Crystal, Space group, Case, experiment, Method, Remark, Result
MgB2N2, R-3m, -, -, r2SCAN, -, net magnetic moment μ 0.0 μ_B/atom
Mn2(CN2)N, R-3m, (10-14)-oriented surface, -, r2SCAN, -, work function 4.0 eV
Y2Hf2O7, Cc, -, -, r2SCAN, -, energy relative to competing phases 11 meV per atom
Ni3Si, Pm-3m, -, -, LDA, -, lowest zone-centre optic mode frequency (negative when imaginary) 211.6 cm⁻¹
CsTiI3 (cesium titanium iodide), P63/mmc, -, -, r2SCAN+rVV10, -, calculated E_gap 0.8 eV
CaPo6Te2, P4/nmm, -, -, "r2SCAN, for the best-conducting or the mean polarisation", above a zero of ε1 at 4.93 eV that is too damped to count, lowest plasmon excitation energy (polarization-averaged or polarized along the best-conducting direction) 14.04 eV
BaSrNiWO6, F-43m, "La substituting for Ba, 1 in 4", -, PBEsol, -, cell spin magnetic moment 7 Bohr magnetons; maximum site-projected spin moment 1.440 Bohr magnetons
LiZnGa intermetallic, P-6m2, "wavelength: 300, thickness: 10", -, PBEsol, -, CIELAB chroma C*_ab 5; solar absorptance of a flat surface 27 %; VLT of a 10 nm film 15 %; width of the spectral range with hyperbolic behavior 0.00 eV
BeGeN2, P-4m2, -, "BeGeN2 (Pmc21): band gap = 4.9 eV (powder, diffuse reflectance)", HSE06, -, calculated E_gap 4.3 eV
TlBa2PaO6, C2/m, -, -, HSE06, -, calculated minimum vertical gap between the valence and conduction bands 4.12 eV
CsCuCl3 (cesium copper chloride), P-1, -, "CsCuCl3 (hexagonal, P6122): optical gap = 2.2 eV (film, 298 K, direct, UV-Vis Tauc plot)", r2SCAN+rVV10, -, calculated minimum vertical gap between the valence and conduction bands 0.67 eV
BN, Fmm2, at 1 gigapascals, -, rev-vdW-DF2, -, maximum distance from B to its first-shell neighbors 1.449 Å; relative volume variation -2.680 %
L12 MgAg3, -, -0.8% (001) biaxial strain, -, EAM (force field), -, ΔE vs. the undeformed cell 0.367 meV per atom; mean biaxial stress (tension positive) -0.426 GPa
Hf7Ge3O20, Pban, -, -, r2SCAN, -, net magnetic moment μ 0.0 μ_B/atom
BaAu2 intermetallic, P6/mmm, -, -, PBE+D3, -, mean density of states in a window of roughly ±0.2 eV centred on E_F 0.307 states/eV per atom; average electron speed at the Fermi level 7.071 10⁵ m/s
LiBF4, I41/amd, -, LiBF4 (orthorhombic): density = 1.967 g/cm³, r2SCAN, -, density ρ 2.73 g/cm³; energy relative to competing phases 31 meV per atom; energy of cohesion 5.02 eV per atom
SrAgTeF, P4/nmm, -, -, PET-OMAD-S (machine-learned potential), -, cell volume per atom 22 Å3/atom
orthorhombic Sr2ScGaO5, -, -, -, r2SCAN, -, cell volume per atom 14 Å3/atom
RbTl3Br2Cl2, R-3m, "gap: HSE06, wavelength: 589, thickness: 500", -, "r2SCAN+rVV10 with independent particles and HSE06's gap, at long wavelengths", -, index of refraction n(λ → ∞) at the independent-particle level 2.15; static birefringence Δn (IPA) 0.043
Lu4O5S, P21/m, -, -, r2SCAN, -, enthalpy of formation -3.6 eV per atom
La3TlO (lanthanum thallium oxide), Pm-3m, -, -, PBEsol, -, λ_ep⟨(ħω)²⟩ 103 meV²; electron-phonon-coupling-weighted log-average phonon energy 12.2 meV
Pb2SSe, P3m1, -, -, r2SCAN, -, a 4.189 Å; c-axis lattice parameter 7.669 Å; density ρ 7.486 g/cm³; mean NN distance 2.898 Å
AgScS2 (silver scandium sulfide), Pnma, -, -, "r2SCAN with independent particles and HSE06's gap, at long wavelengths", -, static birefringence Δn (IPA) 0.086; index of refraction n(λ → ∞) at the independent-particle level 2.69
NbP (niobium phosphide), P63/mmc, -, -, isotropic Eliashberg theory in PBEsol, -, superconducting transition temperature from isotropic Eliashberg theory 0.0 K